When HfAu5 (space group Cmmm) (on the lattice of HfRh5) is calculated with r2SCAN+rVV10, the computed Eg is 0.00 eV.
We ran r2SCAN+U on ZnMoF6 (space group P-31c) and found that its computed Eg is 1.85 eV.
We ran r²SCAN on Pt2PSb2Cl (space group P21) and found that its computed Eg is 0.00 eV.
When Rb3Ac3PaSe8 (space group R-3m) is calculated with HSE, the computed Eg is 2.22 eV.
We ran HSE on HgTaSe2 (space group P-6m2) and found that its computed Eg is 0.00 eV.
We ran r2SCAN+rVV10 on Hg5SeS4 (space group P3m1) and found that its computed Eg is 0.00 eV.
When KGe3AsP2 (space group Pmc21) is calculated with HSE, the computed Eg is 1.62 eV.
When Mg3MoO6 (space group R3) is calculated with G0W0 with spin-orbit coupling, the computed Eg is 4.47 eV.
We ran HSE on SrCa2WO6 (space group R-3) and found that its computed Eg is 4.75 eV.
We ran HSE on CsSnGaCl6 (space group P312) and found that its computed Eg is 3.88 eV.
We ran r2SCAN+rVV10 on C11H11NOS2 (space group P-1) and found that its computed Eg is 2.38 eV.
When Ca2NiH6 (space group Fm-3m) is calculated with r²SCAN, the computed Eg is 0.00 eV.
When stibivanite (Sb2VO5) (space group C2/c) (spins ferromagnetic) is calculated with HSEsol, the computed Eg is 3.25 eV.
When VCo (space group Pm-3m) is calculated with r²SCAN, the computed Eg is 0.00 eV.
We ran MS-B86bl on monoclinic GeO2 and found that its computed Eg is 2.52 eV. As measured, GeO2 (rutile, P42/mnm) has a band gap of 4.6 eV.
When Ba4SiGeS4Se4 (space group Pm) (+1.5% uniaxial strain along [010]) is calculated with DD-RSH-CAM, the computed Eg is 3.91 eV.
When K5CuPoO2 (space group P4/mmm) is calculated with HSE, the computed Eg is 2.32 eV.
When ThRh2As (space group P21/c) is calculated with HSE, the computed Eg is 0.00 eV.
We ran HSE on Ba2LuSbO6 (space group Fm-3m) and found that its computed Eg is 5.41 eV.
We ran GW (G0W0@HSE06) on wurtzite AlAs (space group P63mc) (-1.2% uniaxial strain along [0001]) and found that its computed Eg is 2.66 eV. Experimentally, unstrained AlAs (F-43m) has a band gap of 2.16 eV.
We ran HSE on LaMoGeN (space group P4/nmm) and found that its computed Eg is 0.00 eV.
When CsIF6 (space group R-3) is calculated with HSE, the computed Eg is 5.29 eV.
When K2AmP4O12 (space group I-4) is calculated with HSE, the computed Eg is 2.03 eV.
When Al2GaSe3 (space group C2/m) (on the lattice of Al2GaS3) is calculated with MGGAC, the computed Eg is 2.12 eV.
When Zr2SeS3 (space group Pmn21) is calculated with HSE, the computed Eg is 1.53 eV.
When SrCaZnN2 (space group I4mm) is calculated with r²SCAN, the computed Eg is 1.16 eV.
We ran HSE on ZnMn2Se4 (space group Fd-3m) and found that its computed Eg is 0.00 eV.
We ran HSE on BaSr2Ti2O7 (space group I4/mmm) and found that its computed Eg is 3.38 eV.
When Fe13Ir3 (space group Pm-3m) is calculated with r²SCAN, the computed Eg is 0.00 eV.
We ran r²SCAN on Ti3Pd2Cu (space group Cmmm) and found that its computed Eg is 0.00 eV.
We ran DD-r2SCANH with spin-orbit coupling on BeAlAsTe (space group P3m1) and found that its computed Eg is 2.57 eV.
When Ca2La2NiTi2N6 (space group I4/mmm) is calculated with r²SCAN, the computed Eg is 0.00 eV.